* Ga5V2 [P4/mbm, #127]: r²SCAN ΔEf -0.30 eV per atom [measured: formation enthalpy = -116 kJ/mol (powder, 298 K, direct synthesis calorimetry)]
* NiFe5(PO4)6 [P1]: r2SCAN+U ΔEf -2.08 eV per atom
* Ni5O6 [C2/m, #12]: r2SCAN+U+rVV10 ΔEf -1.07 eV per atom
* CuNaClI [P3m1, #156]: GGA-PBEsol ΔEf -0.98 eV per atom
* In4Ga2Sb3As3 [P-4m2]: GGA-PBEsol ΔEf -0.12 eV per atom
* scheelite-type YVO4 [I41/a]: AM05 ΔEf -3.16 eV per atom
* Mg3BN3 [P63/mmc, #194]: r²SCAN ΔEf -1.04 eV per atom
* FeTa4As [P4/mcc, #124]: r²SCAN ΔEf -0.22 eV per atom
* In4Pd5Ti [P4/mmm, #123]: r²SCAN ΔEf -0.58 eV per atom
* ScFeIr [Imma]: r²SCAN ΔEf -0.67 eV per atom
* Ni3Co2Th [Cmmm, #65]: r²SCAN ΔEf -0.23 eV per atom
* KSeO4 [P-1, #2]: GGA-PBEsol ΔEf -1.02 eV per atom